First-principles data

Hf2Ni2Ga (space group Cmmm, No. 65) by r2SCAN => number of electrons in occupied 4p states per Ga atom 2.5, occupied Ga 4p band center relative to the Fermi level -2.84 eV
LiAt·H2O (space group Pmma, No. 51) by r²SCAN shifted to the HSE06 gap + spin-orbit coupling => n (E ∥ a, λ = 589 nm) 2.01, refractive index along the b axis at 589 nm 2.05, index of refraction along c at a wavelength of 589 nm 2.11
double perovskite La2ZnPtO6, holes by HSE06 + spin-orbit coupling => (S²σ/τ)_max at T = 300 K 5.1 ×10¹⁰ W/(m K² s), (S²σ/τ)_max at T = 600 K 8.9 ×10¹⁰ W/(m K² s), (S²σ/τ)_max at T = 900 K 9.2 ×10¹⁰ W/(m K² s)
MnFeS2 (space group P-4m2, No. 115), temperature: 300 K by r²SCAN+rVV10 => cutoff frequency for 50% of the phonon heat transport 55 1/cm, cutoff frequency for 90% of the phonon heat transport 138 1/cm
copper germanium sulphide (Cu2GeS3) (space group Imm2, No. 44), point defect Cu_Ge, growth conditions giving the lowest defect formation energy by r²SCAN with HSE06 band edges => E_form at the VBM (q = -2) 2.37 eV
Mg2ZnO3 (space group Cmc21), at 300 K by r2SCAN => lattice thermal conductivity κL 30 W m-1 K-1, lattice thermal conductivity κ_pure of isotopically pure material 31 W m-1 K-1, κ_lat (grain size 100 nm) 15 W m-1 K-1, lattice thermal diffusivity αL 11 mm²/s, volumetric specific heat at constant volume 2.63 MJ/(m³ K), anharmonic phonon line width in % of frequency (heat-capacity-weighted average) 0.69
LaNaS2 (space group R3m, No. 160) by vdW-DF2 => V/N 27.9 Å^3/atom
BaCaSn (space group Pnma, No. 62) by HSE06 => calculated smallest direct band-gap energy Eg,dir 0.69 eV
Sr2Cu4AgAs3 (space group P-4m2, No. 115) by r2SCAN => reflectivity at 450 nm 40 %, reflectivity at 550 nm 41 %, reflectivity at 633 nm 48 %, reflectivity at 650 nm 46 %
Zr3Au deposited on InGaP2(110) by r²SCAN with HSE06 band edges (remark: this method failed its lab check) => n-type Schottky barrier 0.70 eV, p-type Schottky barrier 1.03 eV
Ba3(BO3)As (space group P63/mmc), electrons by r²SCAN + spin-orbit coupling => S (600 K, doping 1e+18 cm⁻³) -669 μV K⁻¹, S (600 K, doping 1e+19 cm⁻³) -471 μV K⁻¹, S (600 K, doping 1e+20 cm⁻³) -277 μV K⁻¹
ordered Sr3BiSb0.5P0.5 (space group P2_1/c, No. 14) by r²SCAN+rVV10 => bulk elastic modulus 31 GPa
HgTlF6 (space group P-1, No. 2), sheet, layer count 2 by SOGGA => E_vac − EF 8.75 eV
KCuSe (space group Cmcm, No. 63) by OFR2 => V/N 26.6 Å^3/atom [experiment: KCuSe (P63/mmc): volume = 24.06 Å³/atom (diffraction)]
NiPt3S4 (space group P4_2/m, No. 84) by r2SCAN => crystallographic density Dx 9.68 g/cm³, energy relative to competing phases 18 meV per atom, atomization energy per atom 4.70 eV per atom
ordered PbS0.6Se0.2Te0.2 (space group R3m, No. 160) by HSE06 => calculated smallest direct gap 0.887 eV